Calculations on the (100) surface of AlTiTaO6 (space group P42nm) (4.6 Å film) with HSE06 yield a surface ionization potential (IP) of 9.13 eV. With r2SCAN+U+rVV10, we obtain for cubic Br$_3$CrTl (space group Pm-3m, No. 221) a magnetic moment of 0.80 μB/atom. Calculations on GdCo9Si2 (space group I41/amd) with r2SCAN (remark: metallic, and in good metals electrons carry most of the heat) yield a B/G of 2.53, a longitudinal speed of sound of 5.38 km s⁻¹, a transverse speed of sound of 2.74 km s⁻¹, an average elastic wave velocity v$_m$ of 3.07 km s⁻¹, a θ$_D$ of 396 K and a κ$_L$,min of 1.1 W/mK. Calculations on orthorhombic Rh$_2$W (space group Immm, No. 71) with r2SCAN yield a heat of formation of -0.18 eV per atom. With r2SCAN, we obtain for rhombohedral N$_4$Zr$_3$ (space group R-3m, No. 166) an average on-site harmonic force constant for zirconium of 295 N/m and an average on-site harmonic force constant for nitrogen of 229 N/m. Calculations on orthorhombic ordered PdGe$_{0.5}$Si$_{0.5}$ (space group Pmc2$_1$, No. 26) with r2SCAN yield a dip position in the reflection spectrum of 750 nm and a reflectance at the dip minimum of 50 %. With r2SCAN, we obtain for tetragonal InLa$_2$Ni (space group P4/mmm, No. 123) an imaginary part of the interband dielectric function at 0.5 eV of 35, an imaginary part of the interband dielectric function at 0.75 eV of 35, an imaginary part of the interband dielectric function at 1 eV of 36, an imaginary part of the interband dielectric function at 1.25 eV of 29, an imaginary part of the interband dielectric function at 1.5 eV of 23 and an imaginary part of the interband dielectric function at 2 eV of 24. Calculations on antifluorite Li$_2$S with vdW-DF2 yield an average volume per atom of 15.8 Å³/atom. Experimentally, it has a volume of 15.62 Å³/atom (diffraction). Calculations on Hf(HPO3)2 (space group P-3) with r2SCAN+rVV10 yield a CBM effective mass of 0.99 mₑ. With r2SCAN, we obtain for orthorhombic Rh$_4$Sc$_4$Y$_3$ (space group Immm, No. 71) a ⟨V$_{Bader}$⟩(Y) of 16.6 Å3, a ⟨V$_{Bader}$⟩(Sc) of 12.8 Å3 and a ⟨V$_{Bader}$⟩(Rh) of 33.6 Å3. Calculations on BaSrGa3 (space group Cmcm) with r2SCAN yield an imaginary part of the interband dielectric function at 0.5 eV of 38, an imaginary part of the interband dielectric function at 0.75 eV of 24, an imaginary part of the interband dielectric function at 1 eV of 20, an imaginary part of the interband dielectric function at 1.25 eV of 22, an imaginary part of the interband dielectric function at 1.5 eV of 20 and an imaginary part of the interband dielectric function at 2 eV of 15. With LDA, we obtain for BaSrSb2O4Cl2 (space group Amm2) a theoretical E$_{gap}$ of 2.87 eV. With r2SCAN, we obtain for tetragonal BaP$_2$Ru$_2$ (space group I4/mmm, No. 139) an abs(C$_Q$) for Ru of 64.9 MHz, a highest pure quadrupole resonance frequency of ruthenium of 19.5 MHz, a V$_{zz}$(P) of -1.32 ×10²¹ V/m² and a η of the EFG at P of 0.00. With r2SCAN with HSE06 band edges, we obtain for a Ga vacancy (V$_\text{Ga}$) in orthorhombic ordered Ga$_{0.5}$Al$_{0.5}$N (space group Pmc2$_1$, No. 26) (optimal growth conditions for forming the defect) a formation energy at the VBM for charge state +3 of 5.37 eV, a formation energy at the VBM for charge state -2 of 11.28 eV and a formation energy at the VBM for charge state -3 of 14.33 eV. With r2SCAN, we obtain for trigonal Au$_2$BaLaSn$_2$ (space group P-3m1, No. 164) a ħω_p (intraband, unscreened) of 2.60 eV, a minimum unscreened plasma energy over polarizations of 2.17 eV, a lowest plasmon frequency of 11.26 eV, a −ε$_1$/ε$_2$ at 633 nm of 0.25, a solar absorptivity of the opaque material of 51 % and a daylight transmittance of a 10 nm film of 42 %. With LDA, we obtain for a B substitutional on Ge (B$_\text{Ge}$) (site 1 of 3) in triclinic CaGe$_2$O$_5$ (space group P-1, No. 2) (substitution level 1/8) a theoretical widest band gap in the vicinity of the Fermi level of 2.148 eV and a theoretical E$_{LUMO}$ − E$_{HOMO}$ of 0.467 eV.